DFT results

formula & symmetry & case & method & remark & result & measured \\
\hline
Sc2InAlN4 & P3m1 & - & PBEsol & without LO-TO splitting & highest-frequency Γ mode without LO–TO splitting 720 cm-1 & - \\
Ta-Ir-Pt-Al compound TaIrPtAl & R3m, no. 160 & - & HSE06 & doubtful: it relaxed to a cell whose proportions differ from the given one's by over 8% & calculated energy band gap 0.0 eV & - \\
monoclinic ZnWO$_{4}$ & - & rhenium substituting for tungsten, 1 in every 4 substituted & HISS & doubtful & calculated largest eigenvalue gap in the neighborhood of the Fermi level 2.394 eV & - \\
cubic platinum (100) contact to orthorhombic AlGaN$_{2}$ (010) [wurtzite (10-10)] & - & - & r2SCAN+rVV10 with HSE06 band edges & this method failed a lab check: a barrier's change between two metals on one substrate & n-SBH 2.65 eV; p-SBH 1.74 eV & - \\
Na$_{2}$BaSi$_{4}$ (sodium barium silicide) & Ima2, no. 46 & (010) face & HSE06, as a correction to r2SCAN+rVV10 & - & surface HSE06 ionization potential 3.00 eV; surface HSE06 electron affinity 1.48 eV & - \\
Ti5Nb2Pd & I4/mmm & - & r²SCAN & - & highest spin moment in any atom-centred sphere 0.94 Bohr magnetons & - \\
Cu$_{3}$Ti$_{3}$NbO$_{12}$ (copper titanium niobium oxide) & R$\bar{3}$, no. 148 & - & HSE06 & - & calculated energy band gap 0.8 eV & - \\
Ir-Hf-Al compound Ir$_{2}$HfAl & I4/mmm, no. 139 & - & PBEsol + SOC & - & electron–phonon mass-enhancement parameter λ 0.24; share of the total EPC constant due to the three lowest-frequency phonon branches 65 %; SC transition temperature (Tc) 0.00 K; T$_{c}$^aniso 0.00 K; electronic heat capacity coefficient renormalised by electron-phonon coupling 2.4 mJ/(K² mol of formula units); N(E$_{F}$) for both spins 0.21 per eV per atom & - \\
Ta3FeCo7Sn & R3m & at 12 GPa & MACE-MPA-0 (machine-learned potential) & - & mean atomic volume 12 Å³ per atom & - \\
Bi$_{2}$Te$_{3}$ (bismuth telluride) & P2$_{1}$/m, no. 11 & - & HSE06 & - & calculated energy band gap 1.3 eV & Bi2Te3 (rhombohedral tetradymite, R-3m): band gap = 0.17 eV \\
α-quartz GeO$_{2}$ & - & W$_{\mathrm{i}}$ diffusion, doubly positive & RPA+ on r2SCAN's orbitals & r2SCAN's barrier changed by +0.51 eV from the smaller supercell to the larger, so it may not be converged in the cell's size; In r2SCAN a form with the displaced host atom further from the guest, or the host further rearranged, lies up to 0.1 eV below the lowest compact form; this method missed its lab check & activation energy for migration along [0 0 1] 1.53 eV & - \\
spinel Ge$_{3}$N$_{4}$ & - & +1% uniaxial strain parallel to [001] & PET-OMAD-S (machine-learned potential) & without LO-TO splitting & highest-frequency Γ mode without LO–TO splitting 814 cm-1 & unstrained Ge3N4 (Fd-3m): highest zone-centre phonon = 854 cm⁻¹ (polycrystal, Raman) \\